DFT results

| Crystal | Space group | System | Method | Volume [Å³ per atom] | expt. |
|---|---|---|---|---|---|
| AlCoY4 | C2/c, monoclinic | - | r2SCAN meta-GGA | 26.4 | - |
| Ca4SnTe5 | I4/mmm | at 4.5 GPa | PET-MAD-S 1.6 (machine-learned potential) | 29.6 | - |
| IrNiY2Si4 | Amm2, orthorhombic | - | r2SCAN meta-GGA | 17.0 | - |
| Tb2Mn3Cu9P7 | P-6 | - | r2SCAN meta-GGA | 14.2 | volume = 14.40 Å³/atom (173 K, diffraction) |
| Pd7Rh | R-3m, rhombohedral | - | r2SCAN meta-GGA | 14.9 | - |
| SbNS2Cl8 | P2_1/c, monoclinic | - | r²SCAN+rVV10 | 26.1 | - |
| CaSnBi2 | I-42d | - | r2SCAN meta-GGA | 40.9 | - |
| Sr2Sb2O2S3 | C2/m, monoclinic | (001) in-plane biaxial strain of -1.2% | r²SCAN+rVV10 | 21.2 | - |
| CeNa8Si6O18 | R-3m, rhombohedral | - | r2SCAN meta-GGA | 12.8 | volume = 12.61 Å³/atom (296 K, diffraction) |
| SnTl2S3 | C2/m, monoclinic | - | RPBE | 39.2 | volume = 27.15 Å³/atom (diffraction) |
| Cs3As7 | F-43m, cubic | - | HSE06 hybrid DFT | 100.5 | Cs3As7 (Pbca): volume = 36.98 Å³/atom (diffraction) |
| YNiCuZn | R3m | - | SevenNet-0 (machine-learned potential) | 17.2 | - |
| Zn2HgBiI3 | Pm | - | HSE06 hybrid DFT | 40.6 | - |
| PtRhLiSi | F-43m, cubic | - | r2SCAN meta-GGA | 12.3 | - |
| Pt2CaSi2 | P4/nmm, tetragonal | - | r2SCAN meta-GGA | 17.4 | - |
| Dy5S7 | C2/m, monoclinic | - | r²SCAN+rVV10 | 22.4 | - |
| AlRu3Ge2 | P4/mmm, tetragonal | - | r2SCAN meta-GGA | 13.4 | - |
| OsFe | Pm-3m, cubic | - | r2SCAN meta-GGA | 12.9 | - |
| GaZrSc2N | P4/mmm, tetragonal | - | r2SCAN meta-GGA | 16.9 | - |
| Al5B2P2Sb5 | R3m, rhombohedral | - | PET-MAD-S 1.6 (machine-learned potential) | 23.8 | - |
| CaPuB2O6 | R-3, rhombohedral | - | r2SCAN meta-GGA | 12.2 | - |
| InMnGaF6 | P312 | - | AM05 | 16.9 | - |
| ilmenite nickel titanium oxide | - | P = 8 GPa | HSE06 hybrid DFT | 9.7 | NiTiO3 (R-3) at ambient pressure: volume = 10.08 Å³/atom (diffraction) |
| GaSi3 | P-3m1 | - | r2SCAN meta-GGA | 20.5 | - |